formula & space group & functional & result & observed \\
\hline
Ag2GaAlO4 & P-3m1 & DFT (r2SCAN) & rate of change of band-gap energy with temperature at room temperature -0.30 meV/K; zero-point renormalisation (ZPR) of E$_{g}$ -242 meV; total bandgap shift (zero-point + thermal) at room temperature -290 meV; band gap shift ΔE$_{g}$ at room temperature relative to 0 K -48 meV; mean optical dielectric constant 5.40 & - \\
Cd4SeS3 & Pmn21 & DFT (r2SCAN) & thermal-expansion term (dE_g/dT)_TE at room temperature -0.03 meV/K; ΔE$_{g}$ from zero-point lattice expansion -10 meV; ΔE$_{g}$(300 K) from thermal expansion (incl. zero-point) -13 meV & - \\
orthorhombic N$_{8}$Si$_{6}$Sr & Imm2 & DFT (r2SCAN) & thermal-expansion term (dE_g/dT)_TE at room temperature -0.03 meV/K; ΔE$_{g}$ from zero-point lattice expansion -3 meV; ΔE$_{g}$(300 K) from thermal expansion (incl. zero-point) -11 meV & - \\
orthorhombic Al$_{2}$S$_{4}$Sr & Cccm & DFT (r2SCAN) & electron-phonon contribution to the band gap temperature coefficient at room temperature (fixed lattice) -0.70 meV/K; explicit (electron-phonon) part of the zero-point shift of E$_{g}$ -210 meV; electron-phonon renormalization of the band gap at room temperature (fixed lattice) -344 meV & - \\
tetragonal CuGaMg$_{2}$Se$_{4}$ & I$\bar{4}$2m & DFT (r2SCAN) & rate of change of band-gap energy with temperature at room temperature -0.50 meV/K; zero-point renormalisation (ZPR) of E$_{g}$ -100 meV; total bandgap shift (zero-point + thermal) at room temperature -199 meV; band gap shift ΔE$_{g}$ at room temperature relative to 0 K -99 meV; mean optical dielectric constant 6.10 & - \\
rock salt CaS & Fm$\bar{3}$m & DFT (r2SCAN) & electron-phonon contribution to the band gap temperature coefficient at room temperature (fixed lattice) -0.32 meV/K; explicit (electron-phonon) part of the zero-point shift of E$_{g}$ -148 meV; electron-phonon renormalization of the band gap at room temperature (fixed lattice) -196 meV & - \\
C & Fd-3m & DFT (r2SCAN) & electron-phonon contribution to the band gap temperature coefficient at room temperature (fixed lattice) -0.08 meV/K; explicit (electron-phonon) part of the zero-point shift of E$_{g}$ -335 meV; electron-phonon renormalization of the band gap at room temperature (fixed lattice) -342 meV & - \\
orthorhombic AsGePZn & I2$_{1}$2$_{1}$2$_{1}$ & DFT (r2SCAN) & thermal-expansion term (dE_g/dT)_TE at room temperature -0.04 meV/K; ΔE$_{g}$ from zero-point lattice expansion -11 meV; ΔE$_{g}$(300 K) from thermal expansion (incl. zero-point) -17 meV & - \\
Al8SbAs7 & F-43m & DFT (r2SCAN) & rate of change of band-gap energy with temperature at room temperature -0.36 meV/K; zero-point renormalisation (ZPR) of E$_{g}$ -69 meV; total bandgap shift (zero-point + thermal) at room temperature -144 meV; band gap shift ΔE$_{g}$ at room temperature relative to 0 K -75 meV; mean optical dielectric constant 8.50 & - \\
kesterite-type Cu$_{2}$S$_{4}$SnZn & - & DFT (r2SCAN) & rate of change of band-gap energy with temperature at room temperature -0.20 meV/K; zero-point renormalisation (ZPR) of E$_{g}$ -63 meV; total bandgap shift (zero-point + thermal) at room temperature -95 meV; band gap shift ΔE$_{g}$ at room temperature relative to 0 K -32 meV; mean optical dielectric constant 9.30 & electronic permittivity 7.2 (room-temperature ellipsometry) \\
tetragonal CaSbSr & I4/mmm & DFT (r2SCAN) & thermal-expansion term (dE_g/dT)_TE at room temperature 0.13 meV/K; ΔE$_{g}$ from zero-point lattice expansion 9 meV; ΔE$_{g}$(300 K) from thermal expansion (incl. zero-point) 41 meV & - \\